DFT results

## CuGe2Sb3 (Cc), at 1 GPa
r2SCAN meta-GGA results
volume per atom: 27.3 Å³/atom

## CaMgCu4 (F-43m)
r2SCAN meta-GGA results
volume per atom: 15.5 Å³/atom

## ThTl9Te6 (I4/m)
r2SCAN+rVV10 results
volume per atom: 32.9 Å³/atom

## beta-titanium
GGA-PBEsol results
volume per atom: 16.5 Å³/atom
measured: volume 17.68 Å³/atom (298 K, diffraction)

## LaSbTe3 (Ama2)
r2SCAN+rVV10 results
volume per atom: 32.0 Å³/atom

## CoMn (Pmma), +1% biaxial strain in the (001) plane
HSE06 hybrid DFT results
volume per atom: 10.0 Å³/atom

## C9H9Br3N2O3 (P-1)
r2SCAN+rVV10 results
volume per atom: 11.7 Å³/atom

## BiYO3 (R3c)
r2SCAN meta-GGA results
volume per atom: 15.9 Å³/atom